Calculated properties

Task: estimate the r2SCAN+D4 result for an atomically thin sheet of ordered GaTe0.5Se0.5 in R3m, rhombohedral (layer count 3).
Answer: calculated smallest direct gap 1.013 eV
Experiment gives GaTe0.5Se0.5 (alloy, monoclinic, C2/m) a band gap of 1.8 eV (nanostructure, photoluminescence).

Task: estimate the mBJ result for ZnGeSi2O7 in C2, monoclinic (in the ZnSnSi2O7 lattice).
Answer: calculated smallest direct gap 4.384 eV